Calculated properties

Task: estimate the r2SCAN result for monoclinic CoPdAs4 (P2/m, No. 10).
Answer: cobalt 3d density of states at the Fermi energy per eV per cobalt atom 0.27, palladium 4d density of states at the Fermi energy per eV per palladium atom 0.080, arsenic 4s density of states at the Fermi energy per eV per arsenic atom 0.014 and arsenic 4p density of states at the Fermi energy per eV per arsenic atom 0.20

Q: What does r2SCAN+rVV10 give for Y6PtAs2Te3 (C2/m)?
A: The DOS(EF) (with SOC) is 0.48 per eV per atom.

Q: What does r2SCAN give for Y5Co2In4 (Pbam)?
A: The DOS at the Fermi level is 0.52 per eV per atom.

Task: estimate the r2SCAN result for ABW-type RbAlSiO4 (T/K = 300).
Answer: frequency below which phonons contribute 90% of κL 538 cm-1

Q: What does r2SCAN give for orthorhombic TaRu2 (Cmmm, No. 65)?
A: The tantalum 5d density of states at the Fermi energy per eV per tantalum atom is 0.50 and the ruthenium 4d density of states at the Fermi energy per eV per ruthenium atom is 1.00.

Q: What does HSE06 give for a H(i) center in corundum-type indium sulphide?
A: The (1+/0) CTL above the VBM is 1.39 eV and the (1+/0) CTL below the CBM is 0.00 eV.

Task: estimate the r2SCAN result for Ba2Y3Sn4 (P21/c).
Answer: net magnetization 0.10 Bohr magnetons per atom

Task: estimate the r2SCAN result for triclinic Sc7Ti2TaN10 (P-1, No. 2).
Answer: minimum plasma frequency over polarization directions 4.52 eV, second-largest principal plasma energy ħω_p as a fraction of the largest 0.94, α_sol (flat surface) 46 %, visible light transmission (VLT) at 200 nm film thickness 7 %, localized surface plasmon resonance quality factor −ε1/ε2 at 555 nm 0.00 and reflectance (555 nm) 9 %

Task: estimate the dielectric-dependent PBE0 result for amorphous Sc0.6Mg0.4O1.3 on 4H-SiC (remark: a learned potential made the glass).
Answer: calculated Eg (insulator) 6.053 eV

Task: estimate the r2SCAN result for tetragonal K2Ac2Ti3O10 (I4/mmm, No. 139).
Answer: formation energy relative to the convex hull 0.0 meV per atom, cohesive energy 6.35 eV atom⁻¹, crystal density 6.02 g cm⁻³ and formation energy per atom including spin-orbit coupling -3.330 eV atom⁻¹

Task: estimate the r2SCAN+rVV10 result for orthorhombic LiTeBr4 (Cccm, No. 66) (NM calculation).
Answer: mean atomic volume 29.1 Å³/atom

Q: What does r2SCAN give for rhombohedral CoNi2Pd (R3m, No. 160)?
A: The μ_Co is 2.09 μB and the μ_Pd is 0.17 μB.

Q: What does r2SCAN give for monoclinic Sc2Mn4Zn3C3 (C2/c, No. 15)?
A: The mean atomic volume is 12.3 Å³/atom.

Q: What does r2SCAN give for La2Si2O7 (P1)?
A: The mean atomic volume is 13.4 Å³/atom.
Experimentally, La2Si2O7 (P-1) has a volume of 13.17 Å³/atom (diffraction).

Q: What does r2SCAN give for orthorhombic TaAlB (Cmcm, No. 63)?
A: The average interband ε₂ between 800 and 2500 nm is 15.

Q: What does r2SCAN+rVV10 give for rhombohedral Ba8AsP3Cl4 (R-3m, No. 166)?
A: The formation energy relative to the convex hull is 1 meV per atom, the cohesive energy is 4.30 eV atom⁻¹ and the crystal density is 4.17 g cm⁻³.